Calculated properties

Tl4TeCl2 (space group I-42d) by r2SCAN+rVV10 -> nearest neighbours (Tl–Cl) 3.12 Å, nearest neighbours (Tl–Te) 3.25 Å
Al1 Ba2 Se5 Y1 (space group P-1, #2), substitutional Mg on the Y site (Mg(Y)) by r2SCAN+rVV10 with HSE06 band edges -> transition level above valence band (+1/0) 0.43 eV, transition level below conduction band (+1/0) 2.10 eV, transition level above valence band (0/-1) 0.52 eV, transition level below conduction band (0/-1) 2.01 eV
Au1 In1 Mg1 Pd1 (space group F-43m, #216) by DFT-r2SCAN -> computed band gap with spin-orbit coupling 0.00 eV
Cs3 O7 Rb1 V2 (space group C2/m, #12) by DFT-r2SCAN -> distance to the next valence band 0.00 eV
B6 Nb2 Sc1 (space group P6/mmm, #191) by DFT-r2SCAN -> energy of formation -0.90 eV per atom
In2Ga3 (space group R-3m) by DFT-r2SCAN (remark: metallic, and in good metals electrons carry most of the heat) -> bulk over shear modulus 13.4, longitudinal sound speed 2.82 km/s, transverse sound speed 0.73 km/s, mean sound speed 0.84 km/s, Debye temperature 90 K, minimum lattice thermal conductivity 0.31 W/(m K)
non-crystalline O0.6Ga0.4, substitutional Zn on the Ga site (Zn(Ga)) by DFT-HSE06 (remark: this method missed its lab check; a learned potential made the glass) -> standard deviation over sites of the vertical level above valence band (charge 0 to -1) 0.05 eV
Cr1 Fe3 Nb2 (space group P63/mmc, #194), +2.4% uniaxial deformation along [0001], cell otherwise fixed by DFT-PBEsol -> mean distance to the nearest neighbour 2.499 Å, shortest distance from Cr to its first shell of neighbours 2.413 Å, longest distance from Cr to its first shell of neighbours 2.413 Å
Al15 Ir24 La8 Si1 (space group Cmm2, #35) by DFT-r2SCAN -> volume 17.5 Å³ per atom
I4/mmm Gd2BiO2(001) on P63/m Si3N4(10-10) by r2SCAN+rVV10 with HSE06 band edges (remark: this method failed a lab check: a barrier's change between two metals on one substrate; 4f levels left out) -> electron barrier 3.51 eV, hole barrier 2.28 eV
V2RhGa (space group I4/mmm) by DFT-HSE06 (remark: doubtful: it includes the strain energy of another functional's geometry) -> energy of formation -0.58 eV per atom
ordered GaAs0.75P0.25 (space group P-43m, #215) by HSE06+SOC -> undoped Seebeck coefficient (900 K) -469 μV/K
Cl4 Cs1 In1 Tl2 (space group P2/m, #10) by DFT-HSE06 -> computed least direct gap 3.06 eV, computed band gap with spin-orbit coupling 2.90 eV, computed least direct gap with spin-orbit coupling 2.90 eV
Ba1 Ga2 Pd3 (space group P6/mmm, #191) by DFT-r2SCAN (remark: metallic, and in good metals electrons carry most of the heat) -> electronic thermal conductivity by Wiedemann Franz at 300 K (PBEsol) 43 W/(m K), bulk over shear modulus 2.35, longitudinal sound speed 4.31 km/s, transverse sound speed 2.25 km/s, mean sound speed 2.51 km/s, Debye temperature 279 K, minimum lattice thermal conductivity 0.68 W/(m K)
CaAl2Si2-type BaCd2As2 by DFT-HSE06 -> computed band gap 0.98 eV [expt.: band gap = 0.73 eV (powder, photoluminescence)]
N1 Si3 Zr5 (space group P63/mcm, #193), substitutional Sb on the Si site (Sb(Si)), site fraction 1/12 by PET-MAD-S 1.6 (machine-learned potential) -> substitution energy 0.45 eV